DFT results

compound	space group	system	experiment	theory	remark	result
CrCo2Zn	P4/mmm	-	-	r2SCAN + SOC	-	Co orbital moment for magnetization along the c axis 0.059 μB; Co orbital moment for magnetization along [1 −1 0] 0.053 μB
Fe8Co	I4/mmm	-	-	DFT (r2SCAN)	-	theoretical density 8.01 g/cc
LiTaO3 (lithium metatantalate)	No. 99	-	LiTaO3 (R3c): band gap = 4.8 eV (powder, UV-vis diffuse reflectance)	hybrid DFT (HSE06)	-	calculated E_g 3.8 eV
Ag2CuAsSe4	No. 82	-	-	HSEsol	-	electron band mass 0.07 m0
Hf2Zr2Se7Te	Pm	-	-	M06-SX	-	calculated min. direct gap 0.624 eV
La2WO6	Pmn21	O vacancy, site 2a at 0 0.01 0.54, in the growth that favours it most	-	r2SCAN with HSE06 band edges	further charges may be stable	charge-state +2 formation energy (E_F at the VB maximum) -6.10 eV; charge-state +1 formation energy (E_F at the VB maximum) -2.85 eV
SnNbAsO6	No. 149	-	-	DFT (r2SCAN)	-	E_f -1.9 eV/atom
Sc8Zr2LiZn	No. 139	-	-	MACE-MPA-0 (machine-learned potential)	-	elastic modulus C44 46.36 GPa; VRH Poisson's ratio 0.237; aggregate compressional wave velocity V_P 4.979 km s⁻¹; transverse acoustic velocity v_T in polycrystalline form 2.924 km s⁻¹; Debye temperature derived from elastic moduli 341.2 K